Cu3TiS4 (space group P-43m); r2SCAN; G-modulus: 16 GPa; Young's modulus: 43 GPa
La2GaAl5 (space group Amm2), (010) surface, 16.5 Å film; HSEsol+SOC (remark: doubtful); electronic DOS in a window of about ±0.2 eV centered on the Fermi energy: 0.389 states/eV per atom
CdTe (cadmium telluride) (space group Im-3, #204), start: HSE06; derived from G0W0@HSE06; G0W0 correction to the HSE06 band gap: 1.04 eV
ZnSTe (Te fraction 0.0625)/ZnSSe (Se fraction 0.4375) heterostructure grown on Hg0.1875Zn0.8125S(001); HSE06 + spin-orbit coupling; ΔEc (second layer relative to the first layer): -0.004 eV; ΔEv (first layer relative to the second layer): 0.005 eV; calculated band gap Eg of the first layer: 2.816 eV; calculated band gap Eg of the second layer: 2.817 eV
InBP2 (space group Pmc21, #26); PBEsol on HSE06 bands + spin-orbit coupling; direction-averaged μe at 300 K: 185.2 cm² V⁻¹ s⁻¹; μh (300 K, directional average): 317.7 cm² V⁻¹ s⁻¹
Ba3InAlSn2 (space group Imm2), 119Sn Mössbauer spectrum; r2SCAN; average isomer shift relative to CaSnO3 or SnO2: 1.91 mm/s
Zr6RhZn (space group R-3, #148); r2SCAN; ε2^inter(3 eV): 13; ε2^inter(5 eV): 8.5
ZrNbW (space group Imma, #74); r2SCAN; mean Bader basin volume V_Bader of Zr: 15.6 Å³; mean Bader basin volume V_Bader of Nb: 18.6 Å³; mean Bader basin volume V_Bader of W: 23.6 Å³
KGeF2Cl (space group P21/m); r2SCAN; calculated VBM–CBM gap: 4.07 eV
WIr2Ga (space group P4/mmm, #123); PBEsol (remark: without LO-TO splitting); highest optical phonon frequency at Γ: 230 cm^-1
YMnO3 (yttrium manganite) (space group P21/m, #11); HSE06; calculated smallest direct gap: 3.67 eV [experiment: YMnO3 (P63cm): optical gap 1.35 eV (powder, absorption edge)]
BaSi6ON8 (space group Imm2), electrons; r2SCAN + spin-orbit coupling; Seebeck coefficient S at T = 600 K and doping concentration 1e+18 cm⁻³: -714 uV/K; Seebeck coefficient S at T = 600 K and doping concentration 1e+19 cm⁻³: -516 uV/K; Seebeck coefficient S at T = 600 K and doping concentration 1e+20 cm⁻³: -322 uV/K; Seebeck coefficient S at T = 600 K and doping concentration 1e+21 cm⁻³: -146 uV/K
Bi12SiO20 (bismuth silicon oxide) (space group I23, #197); r2SCAN (remark: signs depend on the cell's orientation); linear electrooptic coefficient r41 (electronic only): -0.18 pm/V
In2GaAlTe4 (space group C2, #5); r2SCAN + spin-orbit coupling; SOC-induced valence-band spin splitting: 94 meV; conduction-electron spin splitting: 72 meV
TiBrI2 (space group Ama2); vdW-DF-cx (remark: doubtful: the k-mesh, or the interpolation on it, may be too coarse); electronic DOS in a window of about ±0.2 eV centered on the Fermi energy: 1.183 states/eV per atom; spin polarisation near the Fermi level: 83.38 %; maximum spin magnetic moment on a single atom: 0.457 Bohr magnetons
K3VO(CO3)(O2)2 (space group Cm, #8); r2SCAN (remark: signs depend on the cell's orientation); ionic part of the EO coefficient r51: -1.71 pm/V; ionic part of the EO coefficient r11: -0.96 pm/V; ionic part of the EO coefficient r31: -1.00 pm/V; ionic part of the EO coefficient r13: -0.71 pm/V; ionic part of the EO coefficient r42: -1.12 pm/V; ionic part of the EO coefficient r23: -1.08 pm/V